Calculated properties

wurtzite ZnO (space group P6_3mc) (under biaxial strain of +2.4% in the (0001) plane) was studied in PBE, where its V/N equals 13 Å³/atom. Measurements on unstrained ZnO (P63mc) find a volume of 11.90 Å³/atom (298 K, diffraction). Tl2NiMnO6 (space group P2_1/c) was studied in r2SCAN+U, where its closest approach in energy of the top valence band to the next lower band around the VBM equals 0.00 eV, its hole effective mass in the lightest direction equals 0.90 m_e, its largest principal effective mass of holes equals 9.73 m_e, its splitting between the top two valence bands at the VBM equals 0.18 eV, its abs(E_c↑ − E_c↓) equals 0.05 eV and its splitting between the spin-up and spin-down valence band maxima equals 0.50 eV. LiCdP (space group F-43m) (fixed LiZnP cell) was studied in B3LYP, where its calculated lowest direct bandgap equals 2.567 eV. Measurements on unstrained LiCdP (half-Heusler, F-43m) find a band gap of 1.3 eV. Within PBEsol, CaSi2Ge2 (space group P-3m1) (fixed CaAl2Ge2 cell) is found to have a nearest-neighbor distance averaged over all atoms of 2.605 Å and an average distance from the Si site to its 4 nearest neighbors of 2.500 Å. Within r2SCAN, Dy2Tl5In (space group P4/mmm) (species: PbTe) is found to have an energy given off on taking up solid PbTe of 1.42 eV per formula unit of PbTe and a first-step gravimetric PbTe capacity of 19.1 %. MgAuGa (space group Pnma) was studied in r2SCAN, where its V/N equals 18 Å³/atom. In experiments on MgAuGa (P-62m), the volume is 17.62 Å³/atom (296 K, diffraction). BaSi3 (space group P6_3/mmc) was studied in r2SCAN+rVV10, where its integrated solar absorptance A_sol of an optically flat surface equals 47 %, its −ε_1/ε_2 at 555 nm equals 0.00, its spectral reflectance at 555 nm equals 50 % and its reflectance difference between polarizations at 555 nm equals 32 points. Within r2SCAN+rVV10, V2FeBeP2 (space group Pccm) is found to have a ρ_calc of 5.70 g/cm^3, an energy relative to competing phases of 83 meV per atom, a cohesive energy (E_coh) of 4.92 eV/atom and an electronic density of states at the Fermi level N(E_F) of 0.50 per eV per atom. Within r2SCAN, CsCl-type AlRu is found to have a V/N of 13 Å³/atom. As measured, AlRu (Pm-3m) has a volume of 13.39 Å³/atom (diffraction). Within r2SCAN+rVV10, KRhSe2 (space group R-3m) is found to have a ρ_calc of 5.54 g/cm^3, an energy relative to competing phases of -61 meV per atom and a cohesive energy (E_coh) of 3.91 eV/atom. Within r2SCAN, MgBe(SO4)2 (space group P-4) is found to have a net spin moment of 0.0 μ_B/atom. Within optB86b-vdW, PtTeSe (space group P-3m1) is found to have an E_form of -0.3 eV/atom. Within revPBE, the neutral O interstitial in Fe4Co (space group I4/m) (Co-rich case, periodic cell with 25 atoms) (remark: doubtful: it includes the strain energy of another functional's geometry) is found to have an energy of formation of 0.4 eV. wurtzite CdS (space group P63mc) was studied in PBEsol, where its minimum optical phonon frequency ω_min at the Γ point (imaginary modes negative) equals 44.10 1/cm, its mean phonon thermal conductivity κ_ph at a temperature of 300 K equals 13.77 W/m·K, its κ_ph(300 K) perpendicular to the c axis equals 13.57 W/m·K, its lattice thermal conductivity κ_L along c at room temperature equals 14.17 W/m·K and its directionally averaged lattice thermal conductivity at room temperature without isotope scattering equals 14.50 W/m·K. In experiments on it, the thermal conductivity is 0.16 W/(cm K) (wurtzite, 298 K), the thermal conductivity is 14 W/(m K) (greenockite, in the basal plane) and the thermal conductivity is 0.2 W/(cm K) (wurtzite, along c). HfNbCN (space group I4_1md) was studied in PBEsol, where its V/N equals 11 Å³/atom. Within r2SCAN+rVV10, Hf4N3Cl2 (space group R3m) is found to have an E_form of -1.8 eV/atom. Within r2SCAN, Li9Ti2Ag7 (space group P4mm) is found to have a ρ_calc of 5.13 g/cm^3, a cohesive energy (E_coh) of 2.54 eV/atom and an electronic density of states at the Fermi level N(E_F) of 0.357 per eV per atom. ordered Ga0.5Al0.5P (space group P3m1) (under biaxial strain of -1% in the (0001) plane) was studied in PBEsol+D3, where its strain energy E_s equals 2.456 meV per atom and its mean in-plane normal stress in the tension-positive convention equals -2.005 GPa. ordered Mg0.75Cd0.25Ag (space group Im-3m) was studied in PBEsol, where its V/N equals 18 Å³/atom. Within r2SCAN+rVV10, Na2ReCl6 (space group P-31m) is found to have a V/N of 25 Å³/atom. Within PBE, Tb2Cu5Zn2 (space group Cmc2_1) (NSP calculation) is found to have a V/N of 16 Å³/atom. Within r2SCAN, Ta5Ni2Ge3 (space group P21/m) is found to have a ρ_calc of 13.33 g/cm^3, an energy relative to competing phases of 62 meV per atom, a cohesive energy (E_coh) of 6.43 eV/atom and an electronic density of states at the Fermi level N(E_F) of 0.51 per eV per atom. rutile GeO2 (space group P4_2/mnm) (under biaxial strain of +0.5% in the (001) plane) was studied in HSE06@PBE, where its calculated E_gap equals 3.4 eV. As measured, unstrained GeO2 (rutile, P42/mnm) has a band gap of 4.68 eV. Within PBE, BaI6 (space group P4/mcc) is found to have a ρ_calc of 3.29 g/cm^3 and a cohesive energy (E_coh) of 2.17 eV/atom. Within r2SCAN+U, MnPuF6 (space group Fm-3m) is found to have a ρ_calc of 4.51 g/cm^3 and an energy relative to competing phases of -4 meV per atom. Within r2SCAN, TaH (space group Cccm) is found to have a ρ_calc of 14.84 g/cm^3 and an electronic density of states at the Fermi level N(E_F) of 0.21 per eV per atom. Measurements on TaH (phase not stated) find a density of 15.1 g/cm³ (298 K). SnSi5 (space group I-4m2) was studied in GFN1-xTB (tight binding), where its minimum optical phonon frequency ω_min at the Γ point (imaginary modes negative) equals 66.74 1/cm. stishovite (SiO2) (uniaxial [100] strain of +1%) was studied in PBEsol, where its V/N equals 8 Å³/atom. In the lab, unstrained SiO2 (P42/mnm) shows a volume of 7.76 Å³/atom (diffraction). HfRhGe (space group P-62m) was studied in PBEsol, where its net spin moment equals 0.0 μ_B/atom. TaVCo2 (space group Fm-3m) was studied in r2SCAN, where its bulk elastic modulus equals 212 GPa. Mg5Ga3 (space group P-31m) was studied in r2SCAN, where its V/N equals 21 Å³/atom. Within LDA, MgCu2Ge (space group Fm-3m) is found to have an E_form of 0.0 eV/atom.